Calculated properties

We ran DFT (r2SCAN) on rhombohedral NiMnSe2 in R3m and found that its magnetization M is 0.78 μ_B/atom.

We ran DFT (r2SCAN) on trigonal Tl2CoPt3Se6 in P-3m1 and found that its λ⟨ω²⟩ (r2SCAN) is 86 meV² and its logarithmic moment ω_log of the Eliashberg spectral function at the r2SCAN level is 10.3 meV.

When vacancy-ordered double perovskite Rb2PdBr6 in Fm-3m is calculated with DFT (r2SCAN), the volume per atom is 31.9 Å3/atom. In experiments on Rb2PdBr6 (Fm-3m), the volume is 27.94 Å³/atom (diffraction).

When CLYC (CLYC) is calculated with DFT-PBEsol, the min. optical phonon freq. at Γ (imag. as negative) is 42.66 cm-1, the mean electronic dielectric constant ε∞ is 3.068, the n_avg (long-wavelength limit, mean over directions) is 1.752 and the optical birefringence (extraordinary minus ordinary) is 0.000. Experimentally, Cs2LiYCl6 (Fm-3m) has a refractive index of 1.81 (at 305 nm).

When trigonal CdAs2O6 (cadmium metaarsenate) in P-31m (at 6 GPa) is calculated with PET-OMat-S (machine-learned potential), the min. optical phonon freq. at Γ (imag. as negative) is 142.2 cm-1, the directionally averaged lattice thermal conductivity κL at 300 K is 12.53 W/m-K, the lattice thermal conductivity κ⊥ (normal to c) at 300 K is 15.02 W/m-K, the lattice thermal conductivity parallel to c (300 K) is 7.538 W/m-K and the average lattice thermal conductivity of the isotopically pure crystal at 300 K is 12.71 W/m-K.

When orthorhombic Sr2ZnP2 in Cmc2_1 is calculated with LAK, the crystallographic density Dx is 3.78 g/cm^3 and the formation energy with respect to competing phases is -56 meV atom⁻¹.

When AuTl2 in I4/mcm is calculated with DFT (r2SCAN), the volume per atom is 25.6 Å3/atom. In the lab, it shows a volume of 24.60 Å³/atom (diffraction).

We ran DFT (r2SCAN) on L21 Au2ZrIn and found that its crystallographic density Dx is 12.85 g/cm^3 and its DOS at EF is 0.342 per eV per atom.